Calculated properties

Zr2Sc3N5 (space group I4/mmm)
functional: r2SCAN
net magnetic moment: 0.00 μB/atom

CuCeNa2F8 (space group P-1)
functional: r2SCAN
net magnetic moment: 0.08 μB/atom

CrSe2 (space group P63/mmc)
functional: r2SCAN+rVV10
net magnetic moment: 0.00 μB/atom

Rh2VSn (space group I4/mmm)
functional: r2SCAN
remark: the magnetic order is undecided
net magnetic moment: 0.47 μB/atom

Mn2RuC6N6 (space group P-31m)
functional: r2SCAN
net magnetic moment: 0.00 μB/atom

Co15Mn2La2 (space group R-3m)
functional: r2SCAN
net magnetic moment: 1.66 μB/atom

CoFeMnGe (space group F-43m)
functional: r2SCAN
net magnetic moment: 1.01 μB/atom
experiment: saturation moment per atom 1.052 μB (5 K, SQUID magnetometry)

ZrScS2 (space group P63/mmc)
functional: r2SCAN+rVV10
net magnetic moment: 0.00 μB/atom

HfSc3 (space group Pmm2)
functional: r2SCAN
net magnetic moment: 0.00 μB/atom

SnLiK (space group Cmcm)
functional: r2SCAN
net magnetic moment: 0.00 μB/atom

ScGaAl2O6 (space group R3)
functional: r2SCAN
net magnetic moment: 0.00 μB/atom

CoCrZr (space group Amm2)
functional: r2SCAN
net magnetic moment: 0.76 μB/atom

PdNi6Fe5 (space group Cmmm)
functional: r2SCAN
net magnetic moment: 1.61 μB/atom

RhFe4Nb (space group F-43m), ferromagnetic alignment
functional: r2SCAN
net magnetic moment: 1.69 μB/atom

Ra2EuSbO6 (space group Fm-3m)
functional: r2SCAN
net magnetic moment: 0.60 μB/atom

infinite-layer NiLaO2
functional: LDA
net magnetic moment: 0.00 μB/atom

BaSr3Ti4O12 (space group P4/mmm)
functional: HSE06
net magnetic moment: 0.00 μB/atom

PdSbF6 (space group Fm-3m)
functional: r2SCAN
net magnetic moment: 0.13 μB/atom

GaFe6Ge (space group P4/mmm)
functional: r2SCAN
net magnetic moment: 1.88 μB/atom

TiCoGe2 (space group Pbam)
functional: r2SCAN
net magnetic moment: 0.00 μB/atom

NbTiO4 (space group I-4m2), keeping the HfNbO4 lattice
functional: PBEsol
net magnetic moment: 0.12 μB/atom

PbPu(HF2)2F4 (space group C2/m)
functional: r2SCAN
net magnetic moment: 0.33 μB/atom

Ru2USi2 (space group I4/mmm)
functional: r2SCAN
net magnetic moment: 0.47 μB/atom

SnPd2YCaLi2Sb (space group P-4m2)
functional: r2SCAN+rVV10
net magnetic moment: 0.00 μB/atom